DFT results

TaIr2Co in Ama2 | PBEsol+DMFT | Sommerfeld coefficient γ 6.420 mJ/(mol K²)
Ni2W2Si3Ge in P4mm | PBEsol+DMFT | Sommerfeld coefficient γ 14.608 mJ/(mol K²)
LaCoBi2 in P4/nmm | PBEsol+DMFT | Sommerfeld coefficient γ 27.732 mJ/(mol K²)
Ni2PdS4 in Cmmm, external pressure of 12 GPa | PBEsol+DMFT | Sommerfeld coefficient γ 12.019 mJ/(mol K²)
Co2Zn2SnGe in Amm2, 1 + 1 superlattice | PBEsol+DMFT | Sommerfeld coefficient γ 11.910 mJ/(mol K²)
Sc2FeCuCo4C2 in I4/mmm, external pressure of 8 GPa | PBEsol+DMFT | Sommerfeld coefficient γ 21.02 mJ/(mol K²)
RhCo3Ir5 in Imm2 | PBEsol+DMFT | Sommerfeld coefficient γ 34.722 mJ/(mol K²)
HfNbPtS6 in P3m1 | PBEsol+DMFT | Sommerfeld coefficient γ 7.479 mJ/(mol K²)
YFe2Ge2 in I4/mmm, (100) surface, 5.9 Å film | PBEsol+DMFT | Sommerfeld coefficient γ 52.65 mJ/(mol K²)
La3Co3Sb in P63/m | PBEsol+DMFT | Sommerfeld coefficient γ 34.678 mJ/(mol K²)
ZrHfNi2Ge4 in P4mm | PBEsol+DMFT | Sommerfeld coefficient γ 11.400 mJ/(mol K²)
ZrNbAlC in P6_3mc | PBEsol+DMFT | Sommerfeld coefficient γ 2.772 mJ/(mol K²)
A15 Nb3Pt | PBEsol+DMFT | Sommerfeld coefficient γ 17.204 mJ/(mol K²)
cubic Laves phase YCo2, +1.6% biaxial strain in (111), no Poisson relaxation | PBEsol+DMFT | Sommerfeld coefficient γ 13.026 mJ/(mol K²) [experiment: unstrained YCo2 (Fd-3m): Sommerfeld coefficient = 36.3 mJ/(mol K²)]
CaPdP in P6_3/mmc, +2% biaxial strain in (10-10), no Poisson relaxation | PBEsol+DMFT | Sommerfeld coefficient γ 4.239 mJ/(mol K²)
WMo3 in Immm | PBEsol+DMFT | Sommerfeld coefficient γ 5.460 mJ/(mol K²)
Ta3Pd2 in I4/mmm, -3% biaxial strain in the (100) plane | PBEsol+DMFT | Sommerfeld coefficient γ 8.160 mJ/(mol K²)
CaPdNiP2 in I-4m2 | PBEsol+DMFT | Sommerfeld coefficient γ 5.900 mJ/(mol K²)
CrP2, (100) film, about 7 Å thick | PBEsol+DMFT | Sommerfeld coefficient γ 4.926 mJ/(mol K²)
Cr3Ru5 in Cmmm, in the Cr3Ni5 lattice | PBEsol+DMFT | Sommerfeld coefficient γ 22.984 mJ/(mol K²)
Co3Al in Fm-3m | PBEsol+DMFT | Sommerfeld coefficient γ 93.12 mJ/(mol K²)
ScCoFeGe2 in I-4m2 | PBEsol+DMFT | Sommerfeld coefficient γ 8.165 mJ/(mol K²)
Zr6AlCrO2 in Amm2 | PBEsol+DMFT | Sommerfeld coefficient γ 20.32 mJ/(mol K²)
Ir4CoAl5 in P4/mmm, +2.4% biaxial strain in (001), no Poisson relaxation | PBEsol+DMFT | Sommerfeld coefficient γ 8.53 mJ/(mol K²)
VCo3 in P63/mmc | PBEsol+DMFT | Sommerfeld coefficient γ 9.604 mJ/(mol K²)
Nb2Ir3 in Immm | PBEsol+DMFT | Sommerfeld coefficient γ 10.795 mJ/(mol K²)
VWCN in P3m1, uniaxially strained by +0.8% along [11-20] | PBEsol+DMFT | Sommerfeld coefficient γ 1.856 mJ/(mol K²)
Ni3C in P6_322 | PBEsol+DMFT | Sommerfeld coefficient γ 7.296 mJ/(mol K²)
Ti2Au in I4/mcm | PBEsol+DMFT | Sommerfeld coefficient γ 13.449 mJ/(mol K²)
HfRh in P4/mmm | PBEsol+DMFT | Sommerfeld coefficient γ 4.822 mJ/(mol K²) [experiment: HfRh (phase not stated): Sommerfeld coefficient = 2.5 mJ/(mol K²) (annealed 2 h at 1300 C, low-temperature specific heat)]
VWSe3Te in P3m1 | PBEsol+DMFT | Sommerfeld coefficient γ 20.892 mJ/(mol K²)
FeCo5 in Cmmm | PBEsol+DMFT | Sommerfeld coefficient γ 75.60 mJ/(mol K²)